HgZnSeS in Cc; r²SCAN; theoretical band gap: 0.67 eV
monoclinic Bi5O7I; HSE06; theoretical band gap: 3.79 eV [experiment: Bi5O7I (orthorhombic, Ibca): band gap 2.59 eV (powder, UV-Vis diffuse reflectance)]
Li2PbCuF8 in Cmmm; HSE06; theoretical band gap: 3.54 eV
Rb3InOS2 in C2/m; HSE06; theoretical band gap: 3.12 eV
TiIn2(100) in Cmmm, 8.5-Å-thick slab; HSEsol+SOC; theoretical band gap: 0.00 eV
BaSr2Zn(110) in P4/mmm, 11.2-Å-thick slab; HSE06; theoretical band gap: 0.00 eV
La3AlO6 in R-3, at 9 GPa; PBEsol; theoretical band gap: 3.88 eV
Zn3BeTe4 in P-43m; G0W0 with spin-orbit coupling; theoretical band gap: 2.88 eV